Simulation summary

rhombohedral lanthanum gallate by HSE06 → calculated lowest direct bandgap 5.60 eV; vs observed: LaGaO3 (orthorhombic perovskite, Pnma): band gap = 4.4 eV
Ge1 O4 W1 (space group P213, No. 198) by r2SCAN → mass density 5.50 g/cm^3, signed distance to the hull of all other phases (positive above) 122 meV atom⁻¹, cohesive energy of the solid 5.73 eV/atom
CoSeO3·H2O (space group P-1) by r2SCAN+U → mass density 3.24 g/cm^3
CaMgCd (space group Imma) by r2SCAN → net magnetic moment μ 0.00 Bohr magnetons per atom
Zr4NiP (space group P4/mcc) by r2SCAN → net magnetic moment μ 0.00 Bohr magnetons per atom
TaNbS4 (space group P-3m1) by r2SCAN+rVV10 → width of the energy window where the principal components of Re ε differ in sign 0.30 eV, CIELAB chroma C*ab 21, L* 68, colour coordinate a* 0.00, b* (yellowness/blueness) 21, minimum plasma energy over polarizations 1.85 eV
Co2 F6 Li1 (space group P312, No. 149) by r2SCAN+U → maximum atomic magnetic moment μ_max 3.13 μ_B, magnetic polarization J 0.12 T, energetic preference for ferromagnetism over the lowest-lying alternative ordering -53 meV per magnetic atom
marcasite-type RuAs2 (space group Pnnm) by PBEsol → lowest zone-center optical phonon frequency (negative if imaginary) 128.6 1/cm, average lattice thermal conductivity at 300 K 35.68 W m-1 K-1, orientation-averaged phonon thermal conductivity at 300 K for isotopically pure material 38.14 W m-1 K-1; vs observed: thermal conductivity = 16 W/(m K) (polycrystal, 295 K, laser flash)
CsLiO (space group P4/nmm) by r2SCAN+rVV10 → cell volume per atom 17.5 Å³/atom
Cu1 Sc1 Sn1 (space group F-43m, No. 216) by PET-OMAD-S (machine-learned potential) → G_VRH 53.61 GPa, E_Hill 132.1 GPa, C11 151.9 GPa, C12 47.47 GPa, C44 54.56 GPa, Poisson's ratio (Voigt–Reuss–Hill average) 0.232
Al1 Ga2 N3 (space group I-4m2, No. 119) by PBEsol → Debye characteristic temperature from elastic data 682.3 K
F7 H1 Si1 Sr1 (space group P1, No. 1), gap: G0W0 by the Bethe-Salpeter equation (on r2SCAN's bands, from G0W0's gap) → calculated energy of the lowest optically active exciton (with Eg from G0W0) 11.02 eV